First-principles data

Within r2SCAN+rVV10, IrBi₂Se₅ (P1̄, triclinic) is found to have a density of 7.75 g/cm³, an energy above competing phases of 57 meV/atom and a cohesive energy of 3.65 eV/atom.
In the lab, Sn2FeHf6 (P-62m) shows a = 7.901, c = 3.426 Å (polycrystal, powder X-ray diffraction). Within r²SCAN, Sn₂FeHf₆ (P6̄2m, hexagonal) is found to have a density of 12.23 g/cm³, a mean distance to the nearest neighbour of 2.795 Å, a lattice constant a of 7.960 Å, a lattice constant c of 3.377 Å and a mean distance from Hf to its 2 nearest neighbours of 2.770 Å.
Within r²SCAN, CoMnP (Pnma, orthorhombic) is found to have a density of 7.10 g/cm³, a cohesive energy of 4.41 eV/atom and a states at Fermi level of 0.29 per eV per atom.
VCr₃Mg₂S₈ (R3̄m, rhombohedral) was studied in r²SCAN, where its density equals 3.20 g/cm³, its energy above competing phases equals 19 meV/atom and its cohesive energy equals 4.27 eV/atom.
Cu₂OsTi₈Te (P1̄, triclinic) was studied in HSE06+D3, where its density equals 7.59 g/cm³.
Sn₂NiP₃ (Cm, monoclinic) was studied in r²SCAN, where its density equals 4.955 g/cm³, its mean distance to the nearest neighbour equals 2.339 Å, its lattice constant a equals 6.779 Å, its lattice constant b equals 11.73 Å, its lattice constant c equals 6.936 Å and its β of the conventional cell equals 109.0 °.
amorphous Ta57Nb29Hf14 oxide was studied in r2SCAN+rVV10 (remark: a learned potential made the glass), where its density equals 6.604 g/cm³, its Young's modulus equals 81.251 GPa, its mean coordination of the cations equals 5.651, its mean bond length equals 1.973 Å and its formation energy equals -3.046 eV/atom.
Within r2SCAN+rVV10, amorphous TiHfTaOx (Ti:Hf:Ta = 62:30:8) (remark: a learned potential made the glass) is found to have a density of 5.97 g/cm³.